First-principles data

| crystal | space group | theory | Ce(III) luminescence Stokes shift (est.) [eV] | estimated bandwidth of each component of the Ce³⁺ emission doublet at 300 K [meV] |
|---|---|---|---|---|
| Cs2RbYH6 | Fm-3m, no. 225 | an estimate of Ce³⁺'s light (r²SCAN+U ΔSCF and a learned potential's force constants) | 0.24 | 319 |